Simulation summary

crystal, space group, case, theory, remark, result, experimental value
interface between Ag (111) and baddeleyite-structured HfO2 (001), -, -, r²SCAN+rVV10, this method failed a lab check: a work of adhesion's change between two substrates, separation work 0.80 J m⁻²; Wad (capped at 2γ_metal) 0.80 J m⁻²; equilibrium contact angle 111 degrees, -
Sr2SnO2S2, C2/m, "(010) surface, 9.5 Å film", TASK, -, surface IP 3.54 eV, -
Ba2ZnAs2, Ibam, -, r2SCAN, -, mean atomic volume 30.8 Å³/atom, "volume 30.14 Å³/atom (200 K, diffraction)"
Fr3Rb(TeO3)2, P-3m1, -, r²SCAN+rVV10, -, per-atom electron population of the occupied O(2p) states 5.1; band center ε_2p − E_VBM of occupied O states -1.51 eV, -
SrBi2FeO6, R3, -, r²SCAN+U, -, net magnetization 0.40 Bohr magnetons per atom, -
BaTeS3, Pnma, -, perturbation theory (r²SCAN), -, optical dielectric constant (AMSET input) 5.6, -
Na2Mg(SO3)2·2H2O, P-1, -, r²SCAN and r²SCAN+rVV10, -, ε_inf 2.41; ε_ionic 2.61; real part of the refractive index 1.55; birefringence δ 0.101; below-bandgap Fresnel reflectance 0.047; αe 14.4 Å³ per formula unit, -
PbTa2O6, P4/mmm, +0.75% uniaxial strain along [001], r2SCAN, -, wavenumber of the lowest-lying optical phonon at the Brillouin zone centre (negative if imaginary) -54.14 cm^-1; mean electronic dielectric constant ε∞ 5.478; long-wavelength refractive index n∞ averaged over polarisation directions 2.341; birefringence Δn (ne − no) -0.068, -
Ba2Nb2TeO10, Pbca, -, r²SCAN+rVV10, -, net magnetization 0.00 Bohr magnetons per atom, -
Sc3Te2S2, C2/m, -, r2SCAN, -, reflectance (λ = 450 nm) 31 %; reflectance (λ = 550 nm) 31 %; reflectance (λ = 633 nm) 30 %; reflectance (λ = 650 nm) 30 %, -
RhPt2Cu, Cmmm, -, r2SCAN, -, imaginary part of the interband dielectric function at 0.5 eV 146; imaginary part of the interband dielectric function at 0.75 eV 77; imaginary part of the interband dielectric function at 1 eV 47; imaginary part of the interband dielectric function at 1.25 eV 32; imaginary part of the interband dielectric function at 1.5 eV 27; imaginary part of the interband dielectric function at 2 eV 19, -
Lu2Ta5V3Fe20, I-4m2, "u: 6.6, double counting: fixed, bands: pbesol, kelvin: 600", "PBEsol+DMFT at 600 K with U = 6.6 eV and a fixed double counting, paramagnetic", -, calculated paramagnetic-phase band gap from dynamical mean-field theory 0.0 eV; effective mass enhancement from dynamical mean-field theory 2.24; DMFT Sommerfeld coefficient Cel/T per formula unit 291.8 mJ/(mol K²); largest dynamically screened local magnetic moment along a single axis in the paramagnetic phase (DMFT) 1.09 μ_B; maximum instantaneous local moment along a single axis (DMFT) 2.25 μ_B, -
SrCo3Ga2, P6/mmm, -, r2SCAN, -, saturation magnetisation μ_0M_s 0.42 T; spin polarization P at the Fermi energy -35 %, -
BaNi4O8, R-3m, -, r2SCAN, "doubtful: the average over energy may be far from the value at the Fermi level itself, and can even change the other way", mean density of states in a window of roughly ±0.4 eV centred on EF 0.390 states/eV per atom; spin polarization ratio near the Fermi energy 13.73 %, -
carbon ditelluride (CTe2), Pbcn, ε_biax = +2.4% in the (001) plane, HSE06+D3, doubtful, electron band mass 0.80 m₀, -
La2Rh3Si, R-3m, -, r2SCAN, -, real part of the dielectric function at 633 nm 1.9; absorptive part ε2 of the complex permittivity for 633 nm light 22, -
lithium metasilicate (Li2SiO3), Cmc21, "wavelength: 193, thickness: 2000, diameter: 50, bias: 3, gap: HSE06, bands: semilocal, hole mobility: 1", a device simulation on DFT inputs, with an input set by hand, hole mobility in the photodiode 1.0 cm² V⁻¹ s⁻¹, -
La4RhGe3, Pmm2, -, r2SCAN, -, saturation magnetisation μ_0M_s 0.042 T; spin polarization P at the Fermi energy -13 %, -
CuBe2GaSe4, I-42m, (101) surface, r2SCAN, -, surface energy σ 0.58 J m⁻², -
RbLiNpTe3, Cmcm, -, r²SCAN+rVV10, -, electron effective mass me* along the a direction 2.0 m₀; electron effective mass along [010] 17 m₀, -
non-crystalline Co50Fe21Ti17Nb12, -, -, r2SCAN, a learned potential made the glass; some cells are partly ordered, dens. 7.85 g cm⁻³, -
V4GaC2As, P-6m2, -, r2SCAN, -, bulk modulus B0 197 GPa, -
C8H20Cl3NPd, C2/m, -, r²SCAN+rVV10, -, density-of-states mass of conduction electrons 11 m₀; conduction-band effective DOS at 300 K 8.9e+20 cm⁻³; energy distance from the lowest conduction band to the next 0.12 eV; DOS effective mass m*_DOS (holes) 21 m₀; effective density of states in the valence band at 300 K 2.3e+21 cm⁻³; valence-band separation Ev1 − Ev2 0.03 eV, -
Ca3Ga3N5, P-1, -, r2SCAN, -, mean atomic volume 13.8 Å³/atom, -
Ni3CrSe4, P-43m, -, r2SCAN, -, magnitude of e²qQ/h at the Cr site 1.56 MHz; highest NQR transition frequency for Cr 0.782 MHz; principal component of the electric field gradient at the selenium site -6.74 ×10²¹ V/m²; EFG asymmetry (Se) 0.12, -
BaBiO(BO3), C2/m, -, r2SCAN, -, distance to the convex hull 16 meV/atom; cohesive energy Ec 5.51 eV atom⁻¹; mass per unit volume 6.38 g cm⁻³; formation energy per atom including spin-orbit coupling -2.330 eV atom⁻¹, -
Ta2Nb5Pt, I4/mmm, -, r2SCAN, -, unscreened free-carrier plasma energy ħω_p 5.25 eV; lowest unscreened intraband plasma energy over electric-field directions 4.41 eV; lowest plasmon frequency 14.09 eV; localized surface plasmon resonance quality factor −ε1/ε2 at 633 nm 0.37; absorptance averaged over the solar spectrum in the opaque limit 31 %; luminous transmittance T_lum for a 10 nm thin film 17 %, -
Ni3Pt4Al2, C2/m, -, r2SCAN, -, stiffness coefficient c46 -6.7 GPa, -
Hf3TaV8, P3m1, -, r2SCAN, -, mass per unit volume 9.73 g cm⁻³, -
MgCoZn12, C2/m, -, r2SCAN, -, shortest Co–Zn bond length 2.54 Å; nearest-neighbour spacing d(Zn–Zn) 2.56 Å; shortest Mg–Co bond length 2.69 Å, -
AsS2, P21, electrons, HSE06 + spin-orbit coupling, -, Seebeck coefficient S at T = 300 K and doping concentration 1e+18 cm⁻³ -485 μV/K; Seebeck coefficient S at T = 300 K and doping concentration 1e+19 cm⁻³ -291 μV/K; Seebeck coefficient S at T = 300 K and doping concentration 1e+20 cm⁻³ -127 μV/K; Seebeck coefficient S at T = 300 K and doping concentration 1e+21 cm⁻³ -36 μV/K, -
Na2La2PaSe6, C2/m, -, r²SCAN+rVV10, -, electron band mass 2.60 m₀, -